[HSE06] NiAl4Sn in P4/mmm: volume = 18.4 Å³ per atom
[r2SCAN+U] CrSnO4 in C2/m: hole mass (at 27° from the normal to the ab plane) = 0.79 m_e, hole mass (along b) = 2.1 m_e, hole mass (at 2° from [10−1]) = 2.5 m_e
[PBEsol] Tl₂PdHgCl₆ in C2/m, No. 12, +4.5% shear strain between [001] and [010]: lowest optical phonon at the zone centre (negative if imaginary) = 23.22 cm⁻¹, mean electronic relative permittivity = 4.598, long-wavelength refractive index (mean over directions) = 2.144
[PBEsol] L12-ordered Au₃Cu, +2% biaxial strain in the (111) plane, other dimensions held (remark: doubtful): density of states within about 0.2 eV of the Fermi level = 0.327 states/eV per atom, mean Fermi velocity = 8.555 10⁵ m/s, energy relative to the unstrained cell = 12.63 meV/atom
[DD-RSH-CAM+SOC] tetragonal yttrium niobate, +1.5% uniaxial strain along [001], other dimensions held: theoretical band gap = 6.79 eV; vs experimental value: YNbO4 (C2/c): optical gap 4.4 eV (at an unstated temperature, from Tauc plots of transmittance, on a single crystal)
[PBEsol] L21 TiCu₂Al, +3% uniaxial strain along [110]: lowest optical phonon at the zone centre (negative if imaginary) = 129.7 cm⁻¹
[r2SCAN+rVV10] Y₄CoSc₃W₄O₂₄ in Cc, No. 9: formation energy = -3.13 eV per atom
[LDA] L10 iron platinum: volume = 13.0 Å³ per atom; vs experimental value: volume 13.80 Å³/atom (diffraction)
[r2SCAN+D3(BJ)] ZrPtSSe₃ in Pm, No. 6, on the lattice of TiPtSSe3: mean distance to the nearest neighbour = 2.484 Å, mean distance from the Zr site to its 6 nearest neighbours = 2.633 Å
[r2SCAN] Cu₃Sn in P6₃/mmc, No. 194, dilute limit of Ru doping (remark: it replaces Cu): heat of solution at saturation = 0.91 eV, change of volume = 1.9 Å³ per solute atom
[r2SCAN] MgV₃O₉ in C2/c, No. 15 (remark: has imaginary modes; may be too low, without LO-TO splitting): highest phonon frequency = 994 cm-1
[r2SCAN] Y₈PtZn₂ in C2/m, No. 12: magnetisation = 0.021 T, spin polarisation at Fermi level = 6 %
[r2SCAN] BaIr₁₂B₆ in R3̄m, No. 166: absorption of a small sphere in water (400 to 700 nm) = 12 μm²/μm³, absorption of a small sphere in water (700 to 1350 nm) = 4.2 μm²/μm³
[r2SCAN] Al₈Si (100) in I4/mmm, No. 139, terminated by 3 Al over 3 Al: work function = 4.08 eV
[HSE06] rutile germanium dioxide in P4₂/mnm, No. 136, Ga-N pair (Ga_Ge–N_O) (remark: Ga_Ge–N_O(+4) may not be converged; Ga_Ge–N_O(+3) has rearranged away from the named sites): transition level above valence band (+4/+3) = 0.79 eV, transition level below conduction band (+4/+3) = 2.95 eV
[optB88-vdW] VMo₂C₂ in R3̄m, No. 166 (remark: doubtful: it includes the strain energy of another functional's geometry): formation energy = -0.29 eV per atom
[r2SCAN with HSE06 band edges] Cu₂ZnSiTeS₃ in Cm, No. 8, Si-site vacancy (remark: further charges may be stable): zero phonon line (electron capture at charge +1) = 1.28 eV, relaxation energy (electron capture at charge +1) = 0.49 eV, mean phonon energy (electron capture at charge +1) = 21 meV, lower bound on the Huang Rhys factor (electron capture at charge +1) = 23.8, classical barrier to nonradiative capture (electron capture at charge +1) = 0.31 eV, emission peak if radiative (electron capture at charge +1) = 0.78 eV
[r2SCAN with HSE06 band edges] alpha-zinc metaphosphate, substitutional F impurity at the O site, site 8f at 0.15 0.26 0.19, in the growth that favours it most: formation energy with Fermi level at valence band top (charge +1) = -2.94 eV, formation energy with Fermi level at valence band top (charge 0) = 2.40 eV, formation energy with Fermi level at valence band top (charge -1) = 6.75 eV
[r2SCAN] PaSc₃Ru₃ in R3m, No. 160: interband ε2 (0.5 eV) = 51, interband ε2 (0.75 eV) = 42, interband ε2 (1 eV) = 34, interband ε2 (1.25 eV) = 32, interband ε2 (1.5 eV) = 29, interband ε2 (2 eV) = 26
[r2SCAN+U] Li₆CoCl₈ Suzuki phase: formation energy = -1.86 eV per atom
[r2SCAN] VFe₃ in Fm3̄m, No. 225: log moment slope with log volume = 1.12, hydrostatic bulk modulus = 154 GPa
[r2SCAN+rVV10] Ag₂PtI₅ in Cm, No. 8: nearest neighbours (Pt–I) = 2.66 Å, nearest neighbours (Ag–I) = 2.88 Å
[r2SCAN with spin–orbit coupling] BaNiO3-type barium titanium selenide (remark: The undoped crystal's own electrons and holes change the coefficient by 10 μV/K or more up to 10²¹ per cm³ at 300 K, up to 10²¹ at 600 K and up to 10²¹ at 900 K, and the second set's often at heavier doping and lower temperature too. Those values, of which some even have their sign reversed, hang on the overlap, and on giving electrons and holes the same relaxation time. r2SCAN can close a real gap. HSE06 gives these bands no gap): undoped conductivity over relaxation time (a, 300 K) = 17 ×10¹⁸ per Ω m s, undoped conductivity over relaxation time (a, 600 K) = 20 ×10¹⁸ per Ω m s, undoped conductivity over relaxation time (a, 900 K) = 24 ×10¹⁸ per Ω m s, undoped conductivity over relaxation time (c, 300 K) = 62 ×10¹⁸ per Ω m s, undoped conductivity over relaxation time (c, 600 K) = 71 ×10¹⁸ per Ω m s, undoped conductivity over relaxation time (c, 900 K) = 83 ×10¹⁸ per Ω m s
[r2SCAN] AmCl3 in P63/m: hole mass (in the ab plane) = 5.0 m_e, hole mass (along c) = 2.3 m_e